Crystal  Space group  System  measured  Theory  Result
Sn₂ZnIr₂Ti₂  P4̄m2  -  -  r²SCAN with independent particles and HSE06's gap  theoretical maximum solar cell efficiency for a film 30 nm thick 4.9 %
LaBa₂Li₂N₃  P3m1  -  -  rev-vdW-DF2  ionisation energy of a free-standing layer 2.33 eV; work function difference ΔΦ between the two faces of a free-standing layer 0.09 eV; calculated ΔEg (free-standing 1L − bulk) 0.00 eV; net magnetic moment per unit area of a freestanding monolayer 0 μB per nm²; E_exfol 19.7 meV/Å²
wurtzite BP  P6₃mc  at 6 GPa  BP (F-43m): smallest direct gap 4.25 eV (film, photo- and electroreflectance)  HSE  calculated lowest direct band-gap energy E_dir 3.640 eV
CsRbSc2Cl6  P63/mmc  -  -  HSE  calculated bandgap 0.9 eV